r2SCAN predicts that orthorhombic RbNbB2O6 (Pmn21) (remark: without LO-TO splitting) has a highest zone-center phonon of 1522 cm⁻¹.
PBE predicts that zinc-blende ZnSe (F-43m) (+2% biaxial strain in the (111) plane) (remark: without LO-TO splitting) has a highest zone-center phonon of 191 cm⁻¹. Experiment gives unstrained ZnSe (zinc blende, F-43m) a highest zone-centre phonon of 205 cm⁻¹ (powder, 300 K, Raman scattering).
PET-OMAD-S (machine-learned potential) predicts that cubic niobium monoxide (NbO) (Pm-3m) (remark: without LO-TO splitting) has a highest zone-center phonon of 481 cm⁻¹.
PBEsol predicts that hexagonal LiO (P63/mmc) (-1.5% biaxial strain in the (11-20) plane) (remark: without LO-TO splitting) has a highest zone-center phonon of 838 cm⁻¹. Experimentally, unstrained LiO (P63/mmc) has a highest zone-centre phonon of 788 cm⁻¹ (powder, Raman).
PBEsol gives OsO2 (P42/mnm) (at 2.5 GPa) (remark: without LO-TO splitting) a highest zone-center phonon of 755 cm⁻¹. In the lab, OsO2 (P42/mnm) at ambient pressure shows a highest zone-centre phonon of 726 cm⁻¹ (single crystal, polarized Raman).
r2SCAN gives RbLi2LaF6 (P4/mmm) (remark: without LO-TO splitting) a highest zone-center phonon of 510 cm⁻¹.
PBEsol predicts that trigonal AlIrAgCu (P3m1) (remark: without LO-TO splitting) has a highest zone-center phonon of 379 cm⁻¹.
r2SCAN+rVV10 gives LiAsSe2 (Cc) (remark: without LO-TO splitting) a highest zone-center phonon of 281 cm⁻¹.
r2SCAN gives B2 AuZn (Pm-3m) (remark: without LO-TO splitting) a highest zone-center phonon of 136 cm⁻¹.
PBEsol gives calcite CaCO3 (R-3c) (at 20 GPa) (remark: without LO-TO splitting) a highest zone-center phonon of 1531 cm⁻¹. As measured, CaCO3 (calcite, R-3c) has a highest zone-centre phonon of 1440 cm⁻¹ (powder, film, micro-Raman).
r2SCAN gives monoclinic CaSnSiO5 (C2/c) (remark: without LO-TO splitting) a highest zone-center phonon of 958 cm⁻¹.
r2SCAN gives trigonal Ag2In3 (P-3m1) (remark: without LO-TO splitting) a highest zone-center phonon of 132 cm⁻¹.
HSE06 predicts that cubic zirconium vanadate (Pa-3) (remark: without LO-TO splitting) has a highest zone-center phonon of 1072 cm⁻¹. In the lab, it shows a highest zone-centre phonon of 1023 cm⁻¹ (powder, 295 K, Raman).
PBE predicts that tetragonal ordered RuGe0.5Si0.5 (P4/mmm) (remark: without LO-TO splitting) has a highest zone-center phonon of 390 cm⁻¹.
PBEsol predicts that tetragonal ordered Ta0.5Nb0.5C (P4/mmm) (remark: without LO-TO splitting) has a highest zone-center phonon of 623 cm⁻¹.
PBEsol predicts that rock-salt CaSe (Fm-3m) (+2% biaxial strain in the (001) plane) (remark: without LO-TO splitting) has a highest zone-center phonon of 193 cm⁻¹. As measured, unstrained CaSe (Fm-3m) has a highest zone-centre phonon of 168 cm⁻¹ (single crystal, infrared reflection).
PBEsol gives rhombohedral thallium bismuth sulfide (TlBiS2) (R-3m) (remark: without LO-TO splitting) a highest zone-center phonon of 237 cm⁻¹.
r2SCAN predicts that α-Bi2O3 (P21/c) (remark: without LO-TO splitting) has a highest zone-center phonon of 543 cm⁻¹.
rev-vdW-DF2 gives kotulskite (PdTe) (P63/mmc) (at 1 GPa) (remark: without LO-TO splitting) a highest zone-center phonon of 170 cm⁻¹.
PBEsol predicts that hexagonal hafnium diboride (pressure: 10 GPa) (remark: without LO-TO splitting) has a highest zone-center phonon of 858 cm⁻¹.
LDA predicts that alpha-tantalum hemicarbide (P-3m1) (remark: without LO-TO splitting) has a highest zone-center phonon of 677 cm⁻¹.
PBEsol gives tetragonal CuAl3 (I4/mmm) (remark: without LO-TO splitting) a highest zone-center phonon of 343 cm⁻¹.
r2SCAN+rVV10 gives La3LuSe6 (Pnnm) (remark: without LO-TO splitting) a highest zone-center phonon of 229 cm⁻¹.
PET-OMAD-S (machine-learned potential) gives hexagonal-diamond germanium (P63/mmc) (pressure: 3 GPa) (remark: without LO-TO splitting) a highest zone-center phonon of 297 cm⁻¹. As measured, Ge (4-layer polytype, P63/mmc) at ambient pressure has a highest zone-centre phonon of 299 cm⁻¹ (powder, Raman).